CsMgSbCl6 (P312, trigonal) by r2SCAN shifted to the HSE06 gap + SOC -> direct optical absorption onset E_onset at 1 μm⁻¹ 4.10 eV, calculated absorption onset relative to the band gap 0.02 eV, direct optical absorption onset E_onset at 10 μm⁻¹ 4.12 eV, direct absorption coefficient at 589 nm 0.00 per μm, ideal solar cell efficiency for a 0.5 μm thick absorber with direct absorption only 0.0 %
Ti8PdCu3 (P4/mmm) by DFT (r2SCAN) -> formation energy per atom -0.2 eV per atom
brownmillerite-type Sr2In2O5 by DFT (r2SCAN) (remark: without LO-TO splitting) -> maximum zone-center phonon frequency (no LO-TO splitting) 688 1/cm
K3Y2PaTe6 (C2/m) by r2SCAN+rVV10 -> Y magnetic moment 0.06 μ_B, Pa magnetic moment 1.46 μ_B
Nb3CSe3 (P21/m, monoclinic) by DFT (r2SCAN) -> Nb-4d N(E_F) per eV per Nb atom 0.60, C-2p N(E_F) per eV per C atom 0.054, Se-4p N(E_F) per eV per Se atom 0.15
Ti3Rh4In (R-3m, rhombohedral) by DFT (r2SCAN) -> worst-axis ρ_0λ 18.9 ×10⁻¹⁶ Ω m²
X1-lanthanum oxyorthosilicate by DFT (r2SCAN) -> directionally averaged linear thermal expansion coefficient α_L at 1000 K 7.0 10⁻⁶/K, directionally averaged linear thermal expansion coefficient α_L at 1300 K 7.1 10⁻⁶/K
CdZnTeSe (R3m, rhombohedral) by r2SCAN+rVV10 (remark: without LO-TO splitting) -> maximum zone-center phonon frequency (no LO-TO splitting) 209 1/cm
iron monoaluminide (Imma, orthorhombic) by MS-PBEl (remark: doubtful: it relaxed to a cell whose proportions differ from the given one's by over 8%) -> atomic volume 13 Å³/atom [experiment: FeAl (Pm-3m): volume 12.32 Å³/atom (diffraction)]
MgPt9Al2 (P4/mmm), Cd substituting for Al, 1 in 8 by r2SCAN+SOC -> electronic DOS in a window of about ±0.4 eV centered on the Fermi energy 0.653 states/eV per atom
C15H7FO2 (P-1, triclinic) by r2SCAN+rVV10 -> dE_g/dP -50.7 meV/GPa, calculated band-gap deformation potential dE_g/d ln V 0.65 eV, calculated direct band gap deformation potential ∂E_g,dir/∂ln V 0.76 eV, bulk modulus B 12.7 GPa
Ni2TiSi (P63/mmc, hexagonal), (11-20) face, no spin by DFT (r2SCAN) -> surface formation energy 2.4 J m-2